First-principles data

Sc3IrO in Pm-3m by r²SCAN => unscreened plasma energy of free electrons 4.62 eV, lowest plasmon 8.94 eV, sunlight absorbed by an opaque piece 43 %, daylight through a 10 nm film 34 %, mean interband ε2 from 800 to 2500 nm 23
monoclinic Ti$_{4}$Mo$_{3}$ in C2/m, monoclinic by r²SCAN => magnetic moment 0.1 μB per atom
monoclinic CuGaTeS in Cc, monoclinic by r2SCAN+rVV10 => bulk modulus 71 GPa
tetragonal Fe$_{3}$NiPt$_{12}$ in P4/mmm, tetragonal by r²SCAN => states at the Fermi level 0.69 per eV per atom
Mg2LaTaO6 in P21/c by HSE06 => computed band gap 5.6 eV
tetragonal SrAu$_{2}$Ga$_{2}$ in P4/nmm, tetragonal by PBEsol with spin–orbit coupling => superconducting temperature at other mu star (0.10) 2.0 K, superconducting temperature at other mu star (0.16) 1.0 K
orthorhombic Sr$_{3}$Cu$_{2}$Ge$_{3}$ in Cmcm, orthorhombic by r²SCAN => unscreened plasma energy of free electrons 2.54 eV, least unscreened plasma energy over polarisations 1.31 eV, lowest plasmon 12.30 eV, sunlight absorbed by an opaque piece 54 %, daylight through a 10 nm film 32 %, width of hyperbolic range 0.17 eV
trigonal MgHg$_{4}$S$_{5}$ in P3m1, trigonal by r2SCAN+rVV10 => non-polar reference's energy above the crystal 78.9 meV/atom
monoclinic Sr$_{2}$LaAl$_{2}$Sb$_{4}$ in C2/m, monoclinic by r2SCAN+rVV10 => permittivity at 633 nm (ε1) 11, permittivity at 633 nm (ε2) 11
monoclinic GaF$_{2}$ in C2/c, monoclinic by r2SCAN shifted to the HSE06 gap => onset of direct absorption at 1 per μm 4.50 eV, computed onset above band gap 0.83 eV, onset of direct absorption at 10 per μm 5.03 eV, direct absorption at 589 nm 0.00 per μm, efficiency of an ideal solar cell 0.5 μm thick by direct absorption 0.0 %
KBaInTe2 in R3m by r²SCAN => volume 43 Å³ per atom
Ba3AlO in Pm-3m by r2SCAN+rVV10 => permittivity at 633 nm (ε1) 0.95, permittivity at 633 nm (ε2) 9.2
β-gallium(III) oxide in C2/m, monoclinic, complex of sulfur incorporated on the oxygen sublattice and titanium incorporated on the gallium sublattice (S$_{\mathrm{O}}$–Ti$_{\mathrm{Ga}}$) by HSE06 => net spin moment (charge +3) 0 μB, net spin moment (charge +1) 0 μB, net spin moment (charge 0) 1 μB
rhombohedral tungsten telluride in R3m, rhombohedral by r2SCAN with spin–orbit coupling => r2SCAN gap with the coupling 0.79 eV; vs lab value: WTe2 (1T' monolayer, Pmn21): band gap = 0.06 eV (monolayer, film, ARPES)
rhombohedral ZnIn$_{2}$TiO$_{6}$ in R3, rhombohedral by r²SCAN => field gradient Vzz (Zn) 6.66 ×10²¹ V/m², field gradient's asymmetry (Zn) 0.00, quadrupole coupling size (Zn) 19.6 MHz, highest NQR line (Zn) 5.89 MHz, field gradient Vzz (Ti) 2.54 ×10²¹ V/m², field gradient's asymmetry (Ti) 0.00
monoclinic Pt$_{2}$Te$_{13}$ in P2$_{1}$/m, monoclinic by r2SCAN+rVV10 => computed band gap 0.0 eV
glaserite-type K$_{3}$LuV$_{2}$O$_{8}$ by r2SCAN+D3(BJ)-ATM => lowest optical phonon at the zone centre (negative if imaginary) 37.64 cm⁻¹, mean electronic relative permittivity 3.253, long-wavelength refractive index (mean over directions) 1.804, birefringence (extraordinary less ordinary index) -0.013
C40 TaSi2 in P6422 by r²SCAN => volume 14 Å³ per atom; vs lab value: volume = 14.47 Å³/atom (diffraction)
C5H10Cl2CuN4 in P-1 by r2SCAN+rVV10 => magnetisation 0.050 T
tetragonal Ca$_{2}$Ga$_{7}$Ge in P-4m2, tetragonal by r²SCAN => volume 20 Å³ per atom
tetragonal BaY$_{2}$In$_{3}$ in P4/mmm, tetragonal by r²SCAN => field gradient Vzz (Ba) -8.76 ×10²¹ V/m², field gradient's asymmetry (Ba) 0.00, quadrupole coupling size (Ba) 50.0 MHz, highest NQR line (Ba) 25.0 MHz, field gradient Vzz (Y) 2.31 ×10²¹ V/m², field gradient's asymmetry (Y) 0.00
trigonal NaIn(BF$_{4}$)$_{2}$ in P-3, trigonal by r²SCAN => hole mass (in the ab plane) 3.8 m_e
C17H14O4 in P-1 by HSE06 => computed least direct gap 2.65 eV, computed band gap with spin-orbit coupling 2.61 eV
orthorhombic W$_{3}$Zn$_{2}$CdGa$_{6}$ in Fmmm, orthorhombic by PBEsol => lowest optical phonon at the zone centre (negative if imaginary) 55.76 cm⁻¹